Computed values

GaV4S8 (F-43m, cubic) by BLYP => B_0 58 GPa [experiment: bulk modulus 116.3 GPa (single crystal, 295 K, single-crystal synchrotron X-ray diffraction in a diamond anvil cell)]